PET-OMAD-S (machine-learned potential) gives ordered InP0.5As0.5 (#115) a lowest zone-centre optic mode frequency (negative when imaginary) of 45.64 cm^-1, a directionally averaged linear coefficient of thermal expansion (CTE) at 300 K of 5.850 ×10⁻⁶ K⁻¹, a Grüneisen parameter at 300 K of 0.710, a heat capacity at constant pressure (300 K) of 46.64 J/(mol K) and an entropy at 298.15 K of 71.44 J/(mol K). DFT (PBEsol) gives Be5 Sc1 (#191) a lowest zone-centre optic mode frequency (negative when imaginary) of 261.5 cm^-1, a directionally averaged linear coefficient of thermal expansion (CTE) at 300 K of 9.928 ×10⁻⁶ K⁻¹, a CTE perpendicular to c at 300 K of 10.48 ×10⁻⁶ K⁻¹, an αc at 300 K of 8.833 ×10⁻⁶ K⁻¹, a Grüneisen parameter at 300 K of 1.172 and a heat capacity at constant pressure (300 K) of 105.78 J/(mol K). DFT (PBEsol) predicts that Ta1 W1 (#65) has a lowest zone-centre optic mode frequency (negative when imaginary) of 141.4 cm^-1, a directionally averaged linear coefficient of thermal expansion (CTE) at 300 K of 5.375 ×10⁻⁶ K⁻¹, a Grüneisen parameter at 300 K of 1.735, a heat capacity at constant pressure (300 K) of 49.08 J/(mol K) and an entropy at 298.15 K of 69.90 J/(mol K). r2SCAN meta-GGA gives 2H-gallium(III) arsenide (GaAs) a lowest zone-centre optic mode frequency (negative when imaginary) of 53.20 cm^-1, a directionally averaged linear coefficient of thermal expansion (CTE) at 300 K of 6.027 ×10⁻⁶ K⁻¹, a CTE perpendicular to c at 300 K of 5.865 ×10⁻⁶ K⁻¹, an αc at 300 K of 6.351 ×10⁻⁶ K⁻¹, a Grüneisen parameter at 300 K of 0.775 and a heat capacity at constant pressure (300 K) of 46.56 J/(mol K). Experimentally, GaAs (F-43m) has a linear thermal expansion coefficient of 6.05 10⁻⁶/K (300 K, smoothed curve through literature data), a linear thermal expansion coefficient of 5.73 10⁻⁶/K (295 K) and a Grüneisen parameter of 0.75 (high-temperature value, thermal expansion). Experimentally, GaAs (zincblende, F-43m) has a linear thermal expansion coefficient of 5.7 10⁻⁶/K and a heat capacity of 50.6 J/(mol K) (300 K). PET-OMAD-S (machine-learned potential) gives C3 Hf2 Ti1 (#139) a lowest zone-centre optic mode frequency (negative when imaginary) of 125.0 cm^-1, a directionally averaged linear coefficient of thermal expansion (CTE) at 300 K of 6.803 ×10⁻⁶ K⁻¹, a Grüneisen parameter at 300 K of 1.752, a heat capacity at constant pressure (300 K) of 113.82 J/(mol K) and an entropy at 298.15 K of 113.28 J/(mol K). DFT (PBEsol) gives wolframite-type scandium niobate (ScNbO4) (#13) a lowest zone-centre optic mode frequency (negative when imaginary) of 137.3 cm^-1, a directionally averaged linear coefficient of thermal expansion (CTE) at 300 K of 3.812 ×10⁻⁶ K⁻¹, a Grüneisen parameter at 300 K of 0.723, a heat capacity at constant pressure (300 K) of 113.34 J/(mol K) and an entropy at 298.15 K of 104.40 J/(mol K). r2SCAN meta-GGA gives A15 Nb3Bi a lowest zone-centre optic mode frequency (negative when imaginary) of 82.10 cm^-1, a directionally averaged linear coefficient of thermal expansion (CTE) at 300 K of 7.636 ×10⁻⁶ K⁻¹, a Grüneisen parameter at 300 K of 1.856, a heat capacity at constant pressure (300 K) of 97.36 J/(mol K) and an entropy at 298.15 K of 136.56 J/(mol K). PET-OMAD-S (machine-learned potential) predicts that Cu1 Sc1 Se2 (#12) has a lowest zone-centre optic mode frequency (negative when imaginary) of 70.97 cm^-1, a directionally averaged linear coefficient of thermal expansion (CTE) at 300 K of 13.15 ×10⁻⁶ K⁻¹, a Grüneisen parameter at 300 K of 1.176, a heat capacity at constant pressure (300 K) of 96.12 J/(mol K) and an entropy at 298.15 K of 142.04 J/(mol K). DFT-LDA predicts that Pd1 Pt1 Si1 (#216) has a lowest zone-centre optic mode frequency (negative when imaginary) of 184.2 cm^-1, a directionally averaged linear coefficient of thermal expansion (CTE) at 300 K of 8.074 ×10⁻⁶ K⁻¹, a Grüneisen parameter at 300 K of 2.078, a heat capacity at constant pressure (300 K) of 69.99 J/(mol K) and an entropy at 298.15 K of 92.52 J/(mol K). DFT (PBEsol) predicts that defect chalcopyrite cadmium thiogallate (CdGa2S4) has a lowest zone-centre optic mode frequency (negative when imaginary) of 81.34 cm^-1, a directionally averaged linear coefficient of thermal expansion (CTE) at 300 K of 7.843 ×10⁻⁶ K⁻¹, a Grüneisen parameter at 300 K of 0.577, a heat capacity at constant pressure (300 K) of 157.85 J/(mol K) and an entropy at 298.15 K of 213.43 J/(mol K). Experiment gives it a heat capacity of 162 J/(mol K) (300 K) and a standard entropy of 226.1 J/(mol K) (298 K, heat capacity integration). DFT (PBEsol) predicts that half-Heusler TiCoAs has a lowest zone-centre optic mode frequency (negative when imaginary) of 258.1 cm^-1, an average high-frequency dielectric constant of 18.97, a directionally averaged linear coefficient of thermal expansion (CTE) at 300 K of 7.482 ×10⁻⁶ K⁻¹, a Grüneisen parameter at 300 K of 1.555, a heat capacity at constant pressure (300 K) of 67.56 J/(mol K) and an entropy at 298.15 K of 72.69 J/(mol K). PET-OMAD-S (machine-learned potential) predicts that Li2HgI4 (P-42m) has a lowest zone-centre optic mode frequency (negative when imaginary) of 30.26 cm^-1, a directionally averaged linear coefficient of thermal expansion (CTE) at 300 K of 43.62 ×10⁻⁶ K⁻¹, a Grüneisen parameter at 300 K of 1.276, a heat capacity at constant pressure (300 K) of 174.79 J/(mol K) and an entropy at 298.15 K of 346.15 J/(mol K). PET-OMAD-S (machine-learned potential) gives Ag1 Cu2 Pt1 (#187) a lowest zone-centre optic mode frequency (negative when imaginary) of 53.26 cm^-1, a directionally averaged linear coefficient of thermal expansion (CTE) at 300 K of 16.58 ×10⁻⁶ K⁻¹, a CTE perpendicular to c at 300 K of 16.11 ×10⁻⁶ K⁻¹, an αc at 300 K of 17.52 ×10⁻⁶ K⁻¹, a Grüneisen parameter at 300 K of 2.791 and a heat capacity at constant pressure (300 K) of 99.92 J/(mol K). DFT (PBEsol) gives Nb2 Ru1 (#139) a lowest zone-centre optic mode frequency (negative when imaginary) of 149.6 cm^-1, a directionally averaged linear coefficient of thermal expansion (CTE) at 300 K of 6.539 ×10⁻⁶ K⁻¹, a Grüneisen parameter at 300 K of 1.843, a heat capacity at constant pressure (300 K) of 73.26 J/(mol K) and an entropy at 298.15 K of 99.84 J/(mol K). r2SCAN meta-GGA gives niobium monoboride (NbB) (#62) a lowest zone-centre optic mode frequency (negative when imaginary) of 207.5 cm^-1, a directionally averaged linear coefficient of thermal expansion (CTE) at 300 K of 4.898 ×10⁻⁶ K⁻¹, a Grüneisen parameter at 300 K of 1.505, a heat capacity at constant pressure (300 K) of 36.96 J/(mol K) and an entropy at 298.15 K of 31.16 J/(mol K). In the lab, NbB (Cmcm) shows a linear thermal expansion coefficient of 12.9 10⁻⁶/K (300 to 1300 K) and a standard entropy of 8.91 cal/(mol K) (298 K). DFT (PBEsol) gives Pb1 S3 Sn2 (#164) a lowest zone-centre optic mode frequency (negative when imaginary) of 44.98 cm^-1, a directionally averaged linear coefficient of thermal expansion (CTE) at 300 K of 23.82 ×10⁻⁶ K⁻¹, a CTE perpendicular to c at 300 K of 25.57 ×10⁻⁶ K⁻¹, an αc at 300 K of 20.31 ×10⁻⁶ K⁻¹, a Grüneisen parameter at 300 K of 2.619 and a heat capacity at constant pressure (300 K) of 153.12 J/(mol K).